Computed values

Task: estimate the DFT (r2SCAN) result for tetragonal Ti₃Mo₂Zn (P4/mmm).
Answer: mean atomic volume 15.7 A^3/atom

Measurements on ScVO4 (I41/amd) find a volume of 11.79 Å³/atom (296 K, diffraction).
Task: estimate the DFT (r2SCAN) result for monoclinic ScVO₄ (C2/m).
Answer: mean atomic volume 12.7 A^3/atom

Q: What does DFT (PBEsol) give for tetragonal HgTl₂Cl₂ (I4/mmm)?
A: The mean atomic volume is 34.5 A^3/atom.

Task: estimate the MS-PBEl result for tetragonal SrCo₄P₃ (P4/mmm).
Answer: mean atomic volume 14.3 A^3/atom